First-principles data

Calculations on Fe2I7Rb2 (No. 8) with r2SCAN+U+rVV10 yield a distance to the convex hull of 77 meV atom⁻¹, a D_calc of 3.89 g/cc and an E_form (SOC) of -0.782 eV/atom. Calculations on Co2F5 (No. 2) with HSE06 yield a theoretical smallest direct band-gap energy Eg,dir of 3.01 eV. Calculations on an As–F defect pair (As_Si–F_i) in Si with HSE06 yield a magnetic moment (q = +2) of 0 Bohr magnetons and a magnetic moment (q = 0) of 0 Bohr magnetons. With r2SCAN, we obtain for a-Ge-S-Te-Se (31 at.% S, 18 at.% Te and 7 at.% Se, balance Ge) (remark: a learned potential made the glass) an εs of 16.528. With HSE06, we obtain for LuN3Sc2 (No. 164) a theoretical smallest direct band-gap energy Eg,dir of 1.80 eV, a D_calc of 7.07 g/cc and a ΔE vs. competing phases of 27 meV atom⁻¹. With r2SCAN+rVV10 with HSE06 band edges, we obtain for the WSi2 (110)–1L MoSSe (S side down) interface (remark: this method failed a lab check: a barrier's change between two contacts, against spectra) an n-type Schottky barrier height of 0.439 eV and a p-type Schottky barrier height of 1.51 eV. With r2SCAN, we obtain for Pd4Pt5Sn4 (No. 87) a ρλ figure of merit along the worst transport axis of 20.0 ×10⁻¹⁶ Ω m². With r2SCAN, we obtain for Al4C6Hf3 (No. 166) a total DOS at the Fermi energy calculated with SOC of 0.14 per eV per atom and a cohesive energy including spin-orbit coupling of 6.62 eV/atom. Calculations on Ga2Mg3O4 (No. 166) with r2SCAN yield a cell volume per atom of 12.0 Å^3/atom. With r2SCAN with HSE06 band edges, we obtain for a Ca vacancy (VCa) in cotunnite-type CaH2 (No. 62) (at the defect's most favorable μ limit) a formation energy E_f of the defect with charge +2 for a Fermi level at the top of the valence band of 0.38 eV, a formation energy E_f of the defect with charge +1 for a Fermi level at the top of the valence band of 2.77 eV, a formation energy E_f of the defect with charge 0 for a Fermi level at the top of the valence band of 3.65 eV and a formation energy E_f of the defect with charge -2 for a Fermi level at the top of the valence band of 8.28 eV. Calculations on Co3O8Te (No. 15) with r2SCAN+U+rVV10 yield a total spin magnetization with SOC of 1.00 μB per formula unit. Calculations on Cl6Cs2KPu (No. 14) with HSE06 yield a theoretical smallest direct band-gap energy Eg,dir of 3.77 eV. Calculations on Br12Cs5Tl2 (No. 2) with r2SCAN+rVV10 yield a Vzz(Tl) of 9.20 ×10²¹ V/m² and a ηQ(Tl) of 0.99. With r2SCAN, we obtain for Al6Cu10Ga (No. 162) a theoretical band gap of 0.00 eV. With HSE06, we obtain for F19O5V6 (No. 8) a maximum absolute local magnetic moment on V (atomic-sphere integration) of 0.74 Bohr magnetons. With r2SCAN+U+rVV10, we obtain for MoO15P5 (No. 11) a magnetic moment of 0.05 μB per atom. Calculations on Mg2MnN4Ta (No. 10) with r2SCAN yield an average Mg Bader charge of 1.72 e, an average Mn Bader charge of 1.55 e, an average Ta Bader charge of 2.56 e and an average N Bader charge of -1.89 e. With r2SCAN+SOC, we obtain for NiAg (Pmma) a magnetic moment of 0.26 μB per atom. Calculations on Ge2P2S6 (No. 7) with r2SCAN+rVV10 and r2SCAN yield a largest longitudinal piezoelectric stress constant of 0.87 C/m², an effective d33 along the optimum direction of 33.9 pC/N, an absolute value of the hydrostatic piezoelectric charge coefficient of 35.8 pC/N, a maximum g33 over all directions of 327 mV m/N, a highest electromechanical coupling constant K² (thickness mode) of 9.3 % and a highest transverse thin-film piezoelectric coefficient e31,f of 0.48 C/m². With r2SCAN with HSE06 band edges, we obtain for Te on the Sn site (TeSn) in O8SnTe3 (No. 206) (at the defect's most favorable μ limit) (remark: further charges may be stable) a formation energy E_f of the defect with charge +2 for a Fermi level at the top of the valence band of -3.95 eV. Calculations on MnO3Sr (No. 20) with HSE06 yield a high-frequency dielectric constant of 5.32, an index of refraction (n) of 2.31, a Δn of 0.304, a reflectance in the transparent region below the gap of 0.156 and a high-frequency polarizability α∞ of 8.23 Å³ per formula unit. Measurements on MnO3Sr (cubic perovskite, Pm-3m) find an electronic permittivity of 7.6 (ceramic, 300 K, infrared reflectivity above the phonon frequencies). Calculations on Cl on O's site in Ca3Al2O6 (I4/mmm) (site 4e at 0 0 0.3) with r2SCAN with HSE06 band edges yield a zero-phonon line (ZPL) for hole capture at q = 0 of 3.08 eV, a Franck–Condon relaxation energy on hole trapping by the 0 charge state of 1.46 eV, a mean phonon energy Eph for capture of a hole by the 0 charge state of 69 meV, a lower-bound Huang-Rhys factor for capture of a hole by the defect with charge 0 of 21.0, a classical hole capture barrier (q = 0) of 0.45 eV and an emission maximum assuming radiative hole capture by a center of charge 0 of 1.62 eV. With r2SCAN, we obtain for ErSbZr (No. 139) (remark: 4f moments left out) a relative change in magnetic moment per unit volumetric strain, (dM/M)/(dV/V) of 8.39 and a bulk modulus B of 83.1 GPa. Calculations on BaPdSe2 (Cmcm) with r2SCAN+rVV10 yield a hole effective mass along the c axis of 0.65 m₀ and a mh* (∥ a) of 3.9 m₀. With r2SCAN, we obtain for a Si atom occupying an O site (SiO) in a-Zr2Al2O7 (site average) (remark: the same calculation in HSE06 failed its lab check; a learned potential made the glass) a double donor level (+1/+2) above Ev of 3.31 eV, a donor level (0/+1) above Ev of 2.99 eV, an acceptor level (-1/0) above Ev of 3.72 eV, a double acceptor level (-2/-1) above Ev of 3.58 eV, a transition level (0/+2) above Ev of 3.15 eV and a transition level (-2/0) above Ev of 3.65 eV. With r2SCAN+U, we obtain for Ba2FeO4 (P21/c) a DOS effective mass md* of the conduction band of 12 m₀, an effective density of states at the conduction band edge at room temperature of 1e+21 cm⁻³, a gap to the next-higher conduction band in the same spin channel of 0.00 eV, a hole effective mass mp* of 20 m₀, a hole density-of-states effective mass of 18 m₀ and a Nv at room temperature of 1.9e+21 cm⁻³. Calculations on Ba2Au3Ga (Pmm2) with HSE12 yield a cell volume per atom of 28.6 Å^3/atom. Calculations on a neutral Hf vacancy (VHf) (site 1 of 4) in Hf7N8Zr (No. 2) (supercell size: 32 atoms, reference: pure elements) with PET-OMAD-S (machine-learned potential) yield an E_form of 2.30 eV. With r2SCAN, we obtain for Zn2InGa5 (Immm) an unsigned quadrupole coupling constant (QCC) of In of 90.1 MHz and a maximum indium nuclear quadrupole resonance (NQR) frequency of 15.0 MHz. With r2SCAN, we obtain for AuCu4Y (No. 216) (remark: metallic, and in good metals electrons carry most of the heat) a ratio of bulk modulus to shear modulus of 2.98, a longitudinal sound velocity of 4.31 km s⁻¹, a transverse wave speed cT of 2.08 km s⁻¹, a vm of 2.34 km s⁻¹, a Debye characteristic temperature of 284 K and a κL,min of 0.79 W/m-K. With r2SCAN+U+rVV10, we obtain for Cu2F6Pt (No. 15) a formation energy of -1.57 eV/atom. Calculations on vacancy-ordered double perovskite Br6Cs2Te with LDA yield a cell volume per atom of 32.7 Å^3/atom. Experimentally, Br6Cs2Te (Fm-3m) has a volume of 35.71 Å³/atom (diffraction).